## La3ScNi8 (R3m, #160)
DFT-r2SCAN results
Fermi-level density of states: 0.51 per eV per atom

## cubic RuAl(110)/α-ZnAl2S4(110)
r2SCAN+rVV10 results
shortest interatomic distance across the interface: 2.31 angstrom
interfacial dipole energy: 0.44 eV

## Ti5WMn6 (Cmmm, #65)
DFT-r2SCAN results
mean Bader basin volume V_Bader of Ti: 9.9 Å³
mean Bader basin volume V_Bader of W: 17.5 Å³
mean Bader basin volume V_Bader of Mn: 15.4 Å³

## HfV2F8 (C2/m, #12)
r2SCAN+U results
T_MFA: 119 K
Curie–Weiss θ: -145 K
energy width of the spin-wave spectrum: 17 meV
maximum magnon propagation speed: 5.4 km s⁻¹
magnon velocity (minimum): 0.95 km s⁻¹

## NiPtO4 (Cmmm, #65), at 300 K
r2SCAN+U results
frequency ω at which the normalized cumulative κ_L of 100 nm grains reaches 50%: 128 cm⁻¹
frequency ω at which the normalized cumulative κ_L of 100 nm grains reaches 90%: 252 cm⁻¹

## NiPd5Au4 (P4/mmm, #123)
DFT-r2SCAN results
D_calc: 14.7 g/cm3

## C6H11NO2 (P-1)
r2SCAN+rVV10 results
elastic constant C24: -2.3 GPa
elastic constant C25: 0.7 GPa
elastic constant C26: -8.1 GPa
elastic constant C34: -2.1 GPa
elastic constant C35: 0.8 GPa
elastic constant C36: -2.0 GPa

## scheelite-type ScVO4, -0.75% biaxial strain in the (001) plane
GW (G0W0 from r2SCAN) results
theoretical E_g^dir: 4.113 eV
lab value: unstrained ScVO4 (I41/amd): optical gap 3.49 eV (77 K, lowest band of the luminescence excitation spectrum)

## Y8ON (C2), +3% biaxial strain in the (010) plane, other dimensions held
vdW-DF2 results
average DOS within approximately ±0.2 eV of the Fermi level: 1.429 states/eV per atom

## alpha-WC
DFT-r2SCAN results
electric field gradient V_zz at W: -13.6 ×10²¹ V/m²
EFG asymmetry (W): 0.00
electric field gradient V_zz at C: 0.04 ×10²¹ V/m²
EFG asymmetry (C): 0.00

## Li5GeP3 (P21/c)
DFT-r2SCAN results
E_above_hull: 19 meV atom⁻¹
atomization energy per atom: 3.08 eV/atom
D_calc: 2.32 g/cm3
lab value: Li5GeP3 (CaF2 type, Fm-3m): density 2.18 g/cm³ (X-ray density)

## Ga2AlAsSe3 (Cm, #8)
DFT-HSE06 results
enthalpy of formation: -0.71 eV/atom

## VSi (Fm-3m, #225)
DFT-r2SCAN results
enthalpy of formation: 0.03 eV/atom

## C7H9NO (Pc)
r2SCAN+rVV10 shifted to the HSE06 gap results
index of refraction along b at a wavelength of 589 nm: 1.68
refractive index at 589 nm for light polarized at 28° to a: 1.75
refractive index (589 nm, 50° from c): 1.98

## B2 PuSb
DFT-HSE06 results
magnetization M: 2.97 μB per atom
lab value: PuSb (Fm-3m): saturation moment per atom 0.335 μB (magnetization along the easy [100] axis)

## Sr2LaO3 (I4/mmm)
DFT-r2SCAN results
D_calc: 5.85 g/cm3
decomposition energy (negative if stable): 21 meV atom⁻¹
atomization energy per atom: 5.67 eV/atom
Fermi-level density of states: 0.16 per eV per atom